compound & symmetry & system & experiment & functional & remark & result \\
\hline
B2 LuAu & Pm-3m & - & - & PBEsol & - & orientation-averaged linear thermal expansion coefficient αL(300 K) 12.54 ×10⁻⁶ K⁻¹; Grüneisen constant γ at 300 K 2.070; Cp(300 K) 51.14 J/(mol K); S(298.15 K) 105.38 J/(mol K) \\
rock-salt HfC & - & at a pressure of 4 GPa & HfC (Fm-3m) at ambient pressure: heat capacity = 34.4 J/(mol K) (298.15 K), standard entropy = 9.85 cal/(mol K) (298 K); HfC (fcc, Fm-3m) at ambient pressure: linear thermal expansion coefficient = 6.6 10⁻⁶/K & PBEsol & - & orientation-averaged linear thermal expansion coefficient αL(300 K) 4.847 ×10⁻⁶ K⁻¹; Grüneisen constant γ at 300 K 1.534; Cp(300 K) 37.50 J/(mol K); S(298.15 K) 38.28 J/(mol K) \\
CaZnF4 & I41/a & - & melting point = 796 °C & PET-MAD corrected by r2SCAN, by thermodynamic integration & - & melting point 1015 K; latent heat of melting from a potential corrected by density functional theory 61.2 kJ/mol; ΔV_fus/V (interatomic potential with DFT correction) 5.0 % \\
Cr2Ni3B4 & Immm & - & - & a learned potential, quasi-harmonic to first order, at constant pressure, on a structure that the potential relaxed and DFT didn't & - & heat capacity at constant pressure at 300 K by a learned potential 168.3 J/(mol K) \\
LuPdCd & P-62m & - & - & a learned potential, harmonic, at constant volume, on a structure that the potential relaxed and DFT didn't & - & lattice specific heat Cv at 298 K (harmonic phonons, ML potential) 73.2 J/(mol K) \\
LiDy2Rh2Bi2 & P-4m2 & - & - & a learned potential, quasi-harmonic to first order, at constant pressure, on a structure that the potential relaxed and DFT didn't & - & heat capacity at constant pressure at 300 K by a learned potential 170.8 J/(mol K) \\
beta-KBiS2 & - & - & - & PET-OMAD-S (machine-learned potential) & - & frequency of the lowest Γ-point optical mode (negative values denote imaginary frequencies) 73.47 cm-1; orientation-averaged linear thermal expansion coefficient αL(300 K) 21.29 ×10⁻⁶ K⁻¹; linear thermal expansion coefficient perpendicular to the c axis at 300 K 22.14 ×10⁻⁶ K⁻¹; αc at 300 K 19.59 ×10⁻⁶ K⁻¹; Grüneisen constant γ at 300 K 1.700; Cp(300 K) 98.56 J/(mol K) \\
Co4HfZrSi4 & Cmmm & - & - & PBEsol & - & orientation-averaged linear thermal expansion coefficient αL(300 K) 7.447 ×10⁻⁶ K⁻¹; Grüneisen constant γ at 300 K 1.663; Cp(300 K) 217.4 J/(mol K); S(298.15 K) 231.9 J/(mol K) \\
alpha-alane (AlH3) & - & - & standard entropy = 30.6 J/(mol K) (at 298.15 K, from the low-temperature heat capacity) & LDA & - & S(298.15 K) 30.616 J/(mol K) \\
Fe2Mo3O12 & Pbcn & - & - & a learned potential, quasi-harmonic to first order, at constant pressure, on a structure that the potential relaxed and DFT didn't & - & heat capacity at constant pressure at 300 K by a learned potential 314 J/(mol K) \\
HgF2 & Fm-3m & - & - & PBEsol & - & frequency of the lowest Γ-point optical mode (negative values denote imaginary frequencies) 186.8 cm-1; Cp(300 K) 74.04 J/(mol K); S(298.15 K) 103.53 J/(mol K) \\
ordered GaAs0.75P0.25 & P-43m & - & - & PBEsol & - & orientation-averaged linear thermal expansion coefficient αL(300 K) 5.901 ×10⁻⁶ K⁻¹; Grüneisen constant γ at 300 K 0.749; Cp(300 K) 46.02 J/(mol K); S(298.15 K) 62.58 J/(mol K) \\
B3 BeTe & - & - & linear thermal expansion coefficient = 7.66 10⁻⁶/K (zinc blende, 300 K) & PBEsol & - & orientation-averaged linear thermal expansion coefficient αL(300 K) 7.366 ×10⁻⁶ K⁻¹; Grüneisen constant γ at 300 K 0.864; Cp(300 K) 41.30 J/(mol K); S(298.15 K) 52.70 J/(mol K) \\
NaBe4P3 & Cmcm & element: Na & - & a learned potential, harmonic, at constant volume, on a structure that the potential relaxed and DFT didn't & - & lattice specific heat Cv at 298 K (harmonic phonons, ML potential) 154.4 J/(mol K) \\
ZrNi2Si2 & Fmmm & - & - & PET-OMAD-S (machine-learned potential) & - & orientation-averaged linear thermal expansion coefficient αL(300 K) 10.46 ×10⁻⁶ K⁻¹; Grüneisen constant γ at 300 K 1.926; Cp(300 K) 110.95 J/(mol K); S(298.15 K) 125.45 J/(mol K) \\
Tm2Zn17 & R-3m & - & - & PBEsol, quasi-harmonic to first order, at constant pressure, with the electrons' part, if any & - & constant-pressure heat capacity at 300 K calculated with PBEsol 475 J/(mol K) \\
rock-salt CsH & Fm-3m & - & heat capacity = 40.6 J/(mol K) (298 K) & PBE & doubtful & orientation-averaged linear thermal expansion coefficient αL(300 K) 44.68 ×10⁻⁶ K⁻¹; Grüneisen constant γ at 300 K 1.200; Cp(300 K) 43.18 J/(mol K); S(298.15 K) 74.30 J/(mol K) \\
Sr & Fm-3m & - & linear thermal expansion coefficient = 23 10⁻⁶/K, Grüneisen parameter = 0.93, heat capacity = 25.1 J/(mol K) (fcc), standard entropy = 52.3 J/(mol K) (α, 298 K) & PET-OMAD-S (machine-learned potential) & - & orientation-averaged linear thermal expansion coefficient αL(300 K) 23.60 ×10⁻⁶ K⁻¹; Grüneisen constant γ at 300 K 1.046; Cp(300 K) 25.24 J/(mol K); S(298.15 K) 53.66 J/(mol K) \\
Li7AsSe2 & I4/mmm & - & - & r2SCAN+rVV10, harmonic & - & r2SCAN ratio of the top to the bottom of the first phonon gap (1 if gapless) 1; r2SCAN ZPE 48.2 meV per atom; r2SCAN vibrational entropy at 298 K 248 J/(mol K); CV(298 K) from r2SCAN harmonic phonons 215 J/(mol K) \\
VNi2Pd4Pt3 & P2/m & - & - & a learned potential, harmonic, at constant volume, on a structure that the potential relaxed and DFT didn't & - & lattice specific heat Cv at 298 K (harmonic phonons, ML potential) 237 J/(mol K) \\
wolframite-type ScTaO4 & - & - & melting point = 2300 °C & PET-MAD corrected by r2SCAN, by thermodynamic integration & - & melting point 2037 K; latent heat of melting from a potential corrected by density functional theory 127.2 kJ/mol; ΔV_fus/V (interatomic potential with DFT correction) 11.6 % \\
bcc Nb & - & - & linear thermal expansion coefficient = 7.3 10⁻⁶/K (bcc, 298 K), Grüneisen parameter = 1.7, heat capacity = 24.9 J/(mol K), standard entropy = 36.4 J/(mol K) (298.15 K, evaluated compilation) & PET-OMAD-S (machine-learned potential) & - & orientation-averaged linear thermal expansion coefficient αL(300 K) 8.320 ×10⁻⁶ K⁻¹; Grüneisen constant γ at 300 K 1.619; Cp(300 K) 24.30 J/(mol K); S(298.15 K) 37.39 J/(mol K) \\
CaPdN & P4/mmm & - & - & a learned potential, harmonic, on a structure that the potential relaxed and DFT didn't & - & upper-to-lower edge frequency ratio of the lowest phonon band gap (machine-learning potential, 1 if no gap) 1.04; zero-point energy from a machine-learned potential 51.5 meV per atom; vibrational contribution to the entropy at T = 298 K (ML potential) 77.7 J/(mol K) \\
CuNiCo2O4 & P2/m & - & - & a learned potential, harmonic, on a structure that the potential relaxed and DFT didn't & - & upper-to-lower edge frequency ratio of the lowest phonon band gap (machine-learning potential, 1 if no gap) 1; zero-point energy from a machine-learned potential 56.9 meV per atom; vibrational contribution to the entropy at T = 298 K (ML potential) 164.8 J/(mol K) \\
cubic GaAs & - & - & linear thermal expansion coefficient = 5.8 10⁻⁶/K (300 K), Grüneisen parameter = 0.75 (high-temperature value, thermal expansion), heat capacity = 50.6 J/(mol K) (zincblende, 300 K), standard entropy = 15.34 cal/(mol K) (single crystal, 298 K) & PBEsol & - & orientation-averaged linear thermal expansion coefficient αL(300 K) 6.077 ×10⁻⁶ K⁻¹; Grüneisen constant γ at 300 K 0.744; Cp(300 K) 46.70 J/(mol K); S(298.15 K) 66.20 J/(mol K) \\
Cs3Sn2I2Br5 & I4/mmm & element: Cs & - & r2SCAN+rVV10, harmonic & - & r2SCAN ratio of the top to the bottom of the first phonon gap (1 if gapless) 1; r2SCAN ZPE 11.5 meV per atom; r2SCAN vibrational entropy at 298 K 710 J/(mol K); CV(298 K) from r2SCAN harmonic phonons 296 J/(mol K); Cs phonon band center from r2SCAN 40 cm-1 \\
ScTi3N4 & Pm-3m & - & - & PBEsol & - & orientation-averaged linear thermal expansion coefficient αL(300 K) 7.086 ×10⁻⁶ K⁻¹; Grüneisen constant γ at 300 K 1.851; Cp(300 K) 149.76 J/(mol K); S(298.15 K) 116.64 J/(mol K) \\
Ga2PSb & P-4m2 & - & - & PET-OMAD-S (machine-learned potential) & - & S(298.15 K) 132.16 J/(mol K) \\
rock-salt RbH & Fm-3m & - & - & PET-OMAD-S (machine-learned potential) & doubtful & orientation-averaged linear thermal expansion coefficient αL(300 K) 31.42 ×10⁻⁶ K⁻¹; Grüneisen constant γ at 300 K 1.056; Cp(300 K) 39.92 J/(mol K); S(298.15 K) 64.90 J/(mol K) \\
CsICl & I4/mmm & element: Cs & - & r2SCAN+rVV10, harmonic & - & r2SCAN ratio of the top to the bottom of the first phonon gap (1 if gapless) 1.34; r2SCAN ZPE 15.3 meV per atom; r2SCAN vibrational entropy at 298 K 158.4 J/(mol K); CV(298 K) from r2SCAN harmonic phonons 73.5 J/(mol K); Cs phonon band center from r2SCAN 56 cm-1 \\
B1 RbBr & - & - & linear thermal expansion coefficient = 38 10⁻⁶/K (NaCl type), Grüneisen parameter = 1.47 (300 K), heat capacity = 52.8 J/(mol K) (298.15 K), standard entropy = 108.3 J/(mol K) (298.2 K, heat capacity integration) & PET-OMAD-S (machine-learned potential) & - & orientation-averaged linear thermal expansion coefficient αL(300 K) 43.18 ×10⁻⁶ K⁻¹; Grüneisen constant γ at 300 K 1.657; Cp(300 K) 52.60 J/(mol K); S(298.15 K) 108.78 J/(mol K) \\
wurtzite InN & P63mc & at a pressure of 3 GPa & InN (P63mc) at ambient pressure: standard entropy = 10.4 cal/(mol K) (298.15 K) & PET-OMAD-S (machine-learned potential) & - & S(298.15 K) 46.18 J/(mol K) \\